r2SCAN meta-GGA run on tetragonal SrMgSn intermetallic (P4/nmm) finished: colour CIELAB (L*) = 80, colour CIELAB (a*) = -6, colour CIELAB (b*) = 2, colour CIELAB (C*) = 6
DFT (PBEsol) run on ordered Sn0.5Si0.5SSe, 2D sheet finished: ionization potential = 6.06 eV
r2SCAN+rVV10 run on SrGaGeH (P3m1) finished: formation energy = -0.61 eV/atom
r2SCAN+rVV10 run on tetragonal mercury beryllium selenide HgBeSe2 (I-42d) finished: bulk modulus = 66 GPa
r2SCAN meta-GGA run on orthorhombic EuSn intermetallic (Cmcm) finished: rms displacement at 298 K (Eu, a) = 0.105 Å, rms displacement at 298 K (Eu, b) = 0.107 Å, rms displacement at 298 K (Eu, c) = 0.112 Å, rms displacement at 298 K (Sn, a) = 0.110 Å, rms displacement at 298 K (Sn, b) = 0.106 Å, rms displacement at 298 K (Sn, c) = 0.098 Å
r2SCAN+U run on trigonal sodium uranium fluoride Na2UF6 (P-3) finished: isochoric specific heat at 298 K = 0.500 J/(g K)
r2SCAN and r2SCAN+rVV10 run on rhombohedral P2TeSe6 (R3) (remark: signs depend on the cell's orientation) finished: ions' part of the Pockels coefficient (r33) = -0.81 pm/V, ions' part of the Pockels coefficient (r22) = 1.24 pm/V, ions' part of the Pockels coefficient (r41) = 1.96 pm/V, ions' part of the Pockels coefficient (r51) = -0.35 pm/V, ions' part of the Pockels coefficient (r13) = -0.12 pm/V, ions' part of the Pockels coefficient (r11) = -0.14 pm/V
r2SCAN+SOC run on monoclinic Ba4Mg(CN2)4F2 (P21/c), n-type carriers finished: Seebeck coefficient at 600 K (doping 1e+18 per cm³) = -704 μV/K, Seebeck coefficient at 600 K (doping 1e+19 per cm³) = -506 μV/K, Seebeck coefficient at 600 K (doping 1e+20 per cm³) = -310 μV/K, Seebeck coefficient at 600 K (doping 1e+21 per cm³) = -128 μV/K
DFT (PBEsol) run on TiSi6C7 (R3m) finished: lowest optical phonon at the zone centre (negative if imaginary) = 67.17 cm⁻¹, mean electronic relative permittivity = 8.915, mean lattice thermal conductivity at 300 K = 139.1 W/(m K), lattice thermal conductivity across the c axis at 300 K = 188.3 W/(m K), lattice thermal conductivity along the c axis at 300 K = 40.85 W/(m K), mean lattice thermal conductivity at 300 K with a single isotope of each element = 158.8 W/(m K)
r2SCAN+rVV10 with HSE06 band edges run on rhombohedral potassium dysprosium sulfide KDyS2 (R-3m), N dopant on a S site finished: zero phonon line (electron capture at charge 0) = 2.41 eV, relaxation energy (electron capture at charge 0) = 0.82 eV, mean phonon energy (electron capture at charge 0) = 25 meV, lower bound on the Huang Rhys factor (electron capture at charge 0) = 33.5, classical barrier to nonradiative capture (electron capture at charge 0) = 0.77 eV, emission peak if radiative (electron capture at charge 0) = 1.59 eV
HSE06 hybrid DFT run on aluminum nitride AlN, O dopant on a N site next to a C dopant on a N site finished: transition level above valence band (+2/+1) = 0.22 eV, transition level below conduction band (+2/+1) = 5.38 eV, transition level above valence band (+1/0) = 1.14 eV, transition level below conduction band (+1/0) = 4.46 eV, transition level above valence band (0/-2) = 5.56 eV, transition level below conduction band (0/-2) = 0.03 eV
DFT (PBEsol) run on thorium selenide ThSe, slab model of the (110) surface, about 10 Å thick, with Hf for the outermost Th finished: mean distance to the nearest neighbour = 2.887 Å, height between the outermost atoms = 7.528 Å, distance from a replaced site to the nearest atom of the rest of the film = 2.755 Å
r2SCAN+rVV10 run on Rb3YBi2S6 (C2/m) finished: electron mass (along a) = 0.42 m_e, electron mass (along b) = 0.45 m_e, electron mass (normal to the ab plane) = 6.3 m_e
r2SCAN meta-GGA run on Dy on CdSe(10-10) finished: interface energy = -2.89 J/m²
r2SCAN meta-GGA run on orthorhombic La2OS2 (Pnma) finished: field gradient Vzz (O) = 0.29 ×10²¹ V/m², field gradient's asymmetry (O) = 0.87, quadrupole coupling size (O) = 0.178 MHz, highest NQR line (O) = 0.048 MHz
r2SCAN+U+rVV10 run on monoclinic Fe8O9(OH)6 (C2/m) finished: bulk modulus = 102 GPa
HSE06 hybrid DFT run on rhombohedral Bi2Ge2Te5 (R3m) finished: computed band gap = 0.47 eV
r2SCAN meta-GGA run on rhombohedral RbBrF6 (R-3) finished: energy above hull = 0.0 meV/atom, cohesive energy = 2.50 eV/atom, density = 3.63 g/cm³
r2SCAN+rVV10 run on (NH4)2MoS4 (Pnma) finished: nearest neighbours (N–H) = 1.02 Å, nearest neighbours (Mo–S) = 2.17 Å
rVV10 run on corundum-type Cr2O3 finished: spin moment of Cr = 2.21 μB [observed: ordered moment = 2.48 μB (for Cr, by spherical neutron polarimetry)]
r2SCAN+D3(BJ) run on Ba2BiTaO6 (R-3), Cs substituting for Ba, 1 in 8 (remark: doubtful) finished: substitution energy = 3.71 eV
DFT (PBEsol) run on monoclinic Hg3In3As2PSe3 (Cm), +1.5% biaxial strain in the (010) plane finished: lowest optical phonon at the zone centre (negative if imaginary) = 30.00 cm⁻¹
r2SCAN meta-GGA run on orthorhombic KSr(BH4)3 (Pna21) (remark: signs depend on the cell's orientation) finished: piezoelectric stress coefficient (e15) = -0.02 C/m², piezoelectric stress coefficient (e24) = 0.04 C/m², piezoelectric stress coefficient (e31) = 0.01 C/m², piezoelectric stress coefficient (e32) = 0.08 C/m², piezoelectric stress coefficient (e33) = 0.09 C/m²
DFT (PBEsol) run on Cd2GeSiP4 (I-4), Sn substituting for P, 1 in 20 (remark: doubtful: the moment doesn't fit the electron count, so bands are partly filled on this k-mesh) finished: net spin moment of the cell = 0.749 μB, largest spin moment on one atom = 0.113 μB